1. SrMnSi2 (Cmcm), (061) surface: DFT (r2SCAN) WF 3.55 eV
2. O3 Zr2 (Pnma): DFT (r2SCAN) modulus of elasticity in shear 138 GPa, Young's modulus (Y) 345 GPa, Poisson's ratio ν 0.25, density ρ 6.86 g/cm³, bulk modulus under hydrostatic loading 224 GPa, universal elastic anisotropy (A_U) 0.19
3. Ca2LaRuO6 (Pc), temperature: 300: Boltzmann equation in PET-OMat, on a structure that the potential relaxed and DFT didn't (remark: without scattering by spins) mean lattice thermal conductivity κ_L at 300 K (BTE, machine learning potential) 1.66 W/m·K, κ_ph at 300 K along the most thermally conductive direction, from the BTE using a machine learning potential (MLP) 1.77 W/m·K, phonon thermal conductivity κ_ph in the direction where it is lowest, from the Boltzmann equation with an ML potential at 300 K 1.56 W/m·K, max-to-min anisotropy ratio of the phonon thermal conductivity at 300 K from BTE calculations with a machine-learned force field 1.14, direction-averaged LTC in the isotopically pure limit at 300 K (MLP-based phonon BTE) 1.66 W/m·K, aa component of the lattice thermal conductivity tensor at 300 K (phonon Boltzmann equation, ML interatomic potential) 1.59 W/m·K
4. Sr3Al2P4 (C2/c), interstitial Al, in the growth that favours it most: r2SCAN with HSE06 band edges formation energy ΔE_f with the Fermi level at the center of the bandgap 1.99 eV
5. CdO (F-43m): DFT (r2SCAN) K_0 107 GPa [experimental value: CdO (Fm-3m): bulk modulus = 150 GPa (powder, high-pressure X-ray diffraction)]
6. VAu3Al (P-1): DFT (r2SCAN) N(E_F) with SOC 0.39 per eV per atom
7. Au1 C2 Cu1 Sc4 (P6̄m2): DFT (r2SCAN) orbital-resolved DOS at E_F for Sc 3d (eV⁻¹ per Sc atom) 0.70, orbital-resolved DOS at E_F for Cu 3d (eV⁻¹ per Cu atom) 0.064, orbital-resolved DOS at E_F for Au 5d (eV⁻¹ per Au atom) 0.042, orbital-resolved DOS at E_F for C 2p (eV⁻¹ per C atom) 0.11
8. Ag1 Au3 Sr2 (Fmmm): vdW-DF (remark: doubtful: it includes the strain energy of another functional's geometry) formation enthalpy -0.73 eV atom⁻¹
9. Si (C2/m): DFT (r2SCAN) C44 72.0 GPa, C55 64.9 GPa, C66 44.0 GPa, C15 8.0 GPa, C25 -8.8 GPa, C35 8.5 GPa
10. Co5 Nb1 Ti6 (Immm): DFT (r2SCAN) orbital-resolved DOS at E_F for Ti 3d (eV⁻¹ per Ti atom) 0.49, orbital-resolved DOS at E_F for Nb 4d (eV⁻¹ per Nb atom) 0.56, orbital-resolved DOS at E_F for Co 3d (eV⁻¹ per Co atom) 0.22
11. Mg2In3Sn3 (Pmmm), (112) surface, ending in Mg2In3Sn3 over Mg2In3Sn3: DFT (r2SCAN) direction-averaged surface stress (tensile positive) 1.0 N/m
12. MgCN2 (P63/mmc), holes: HSE06 + spin-orbit coupling Seebeck coefficient S at T = 300 K and doping concentration 1e+18 cm⁻³ 642 μV K⁻¹, Seebeck coefficient S at T = 300 K and doping concentration 1e+19 cm⁻³ 445 μV K⁻¹, Seebeck coefficient S at T = 300 K and doping concentration 1e+20 cm⁻³ 251 μV K⁻¹, Seebeck coefficient S at T = 300 K and doping concentration 1e+21 cm⁻³ 96 μV K⁻¹
13. Er4 Ge4 In1 Ni2 (C2/m): DFT (r2SCAN) bulk resistivity at room temperature 47.0 μΩ·cm
14. OsO4 (I-42m): r2SCAN+rVV10 hole effective mass m_h* in the (001) plane 5.3 m_0, c-axis hole mass m_h,c 16 m_0
15. amorphous Si53Al47 oxynitride with 50% N: r2SCAN+rVV10 (remark: a learned potential made the glass; this method failed its lab check; its conductivities tend to be low) κ_AF at 300 K 1.29 W/m·K, thermal diffusivity a (T = 300 K) 0.592 mm²/s
16. Al1 Ga5 Zn6 (C2/m): DFT (r2SCAN) CIELAB lightness 92, CIE 1976 a* coordinate 0.00, b* -3, C* (CIELAB color) 3
17. Cr1 F6 Ga1 (R3̄), with the lattice vectors of CrAlF₆: GW (G0W0 from HSE06) theoretical band gap 8.09 eV
18. Au1 K2 P1 (Cmcm), O incorporated on the P sublattice (O_P), in the growth regime where the defect forms most readily: r2SCAN+rVV10 with HSE06 band edges formation energy ΔE_f with the Fermi level at the center of the bandgap 2.37 eV
19. Ge1 Se2 Sn1 (110) (Pmc2₁), Se-terminated, with Se and SnGe beneath, from the bulk band edges: r2SCAN+rVV10 surface electron affinity 4.29 eV
20. C₁₆H₁₀O₂S (P1̄): r2SCAN+rVV10 C11 23.6 GPa, C12 6.7 GPa, C13 13.8 GPa, C22 30.2 GPa, C23 7.8 GPa, C33 17.7 GPa
21. ScRhPtIn (I-4m2): DFT (r2SCAN) (remark: metallic, and in good metals electrons carry most of the heat) Wiedemann–Franz estimate of κ_e at T = 300 K 85 W/m·K, bulk-to-shear modulus ratio 2.23, speed of longitudinal sound waves 4.82 km/s, shear sound velocity 2.55 km/s, Debye velocity 2.85 km/s, Debye temperature θ_D 331 K, minimum lattice thermal conductivity κ_min 0.84 W/m·K
22. Ag3 Au2 (010) (Fdd2), t_film = 10.5 Å: hybrid DFT (HSE06) (remark: doubtful: it includes the strain energy of another functional's geometry) surface formation energy 0.79 J/m^2
23. O6 Sn5 (P2/c): r2SCAN+rVV10 density ρ 6.32 g/cm³, formation energy with respect to competing phases 61 meV per atom, E_coh per atom 4.67 eV atom⁻¹
24. C₁₆H₁₆BrNO₅ (P2₁): r2SCAN+rVV10 formation energy relative to the convex hull 293 meV per atom, E_coh per atom 4.87 eV atom⁻¹, density ρ 1.72 g/cm³
25. As1 In1 Si1 (Imm2): r2SCAN+rVV10 bulk-to-shear modulus ratio 1.82, speed of longitudinal sound waves 4.97 km/s, shear sound velocity 2.80 km/s, Debye velocity 3.11 km/s, Debye temperature θ_D 317 K, minimum lattice thermal conductivity κ_min 0.69 W/m·K
26. Cd2 In1 O8 Sc3 (R3̄m), -1.2% (0001) biaxial strain: r2SCAN+D3(BJ) softest optical mode frequency at q = 0 (negative if unstable) 105.8 cm⁻¹, mean electronic dielectric constant ε_∞ 4.185, directionally averaged long-wavelength refractive index 2.046, optical anisotropy Δn (n_e − n_o) 0.026
27. chalcopyrite LiInSe2 (I-42d): r2SCAN+rVV10 and r2SCAN Froehlich coupling parameter of the electron polaron 0.708, polaron binding energy for electrons 21 meV, electron polaron mass 0.27 m_0, Fröhlich α (holes) 1.21, E_bind of the hole polaron 36 meV
28. NZP-type KZr₂(AsO₄)₃: DFT (r2SCAN) electron effective mass in the ab plane 5.0 m_0, effective electron mass in the c direction 2.9 m_0
29. K1 O5 S2 Ti2 Y2 (P4/mmm): DFT (r2SCAN) free-carrier plasma energy without interband screening 1.37 eV, minimum unscreened plasma energy over polarizations 0.01 eV, energy of the lowest-lying plasmon 0.79 eV, extent of the optically clear region above the plasmon energy 3.29 eV, solar absorptance of an opaque sample 83 %, T_vis of a 10 nm film 95 %
30. Al1 As4 Ga1 In2 (Pmm2): DFT (r2SCAN) softest optical mode frequency at q = 0 (negative if unstable) 49.30 cm⁻¹, orientation-averaged phonon thermal conductivity at 300 K 16.88 W/m·K, Tr(κ_L)/3 at 300 K with zero isotopic mass variance 16.96 W/m·K
31. TaAl (P21/m): DFT (r2SCAN) orbital-resolved DOS at E_F for Ta 5d (eV⁻¹ per Ta atom) 0.67, orbital-resolved DOS at E_F for Al 3p (eV⁻¹ per Al atom) 0.16
32. KTlGa2I4 (P2/m): hybrid DFT (HSE06) theoretical minimum direct band gap 2.38 eV, theoretical E_g (with SOC) 2.13 eV, theoretical direct band gap with SOC 2.13 eV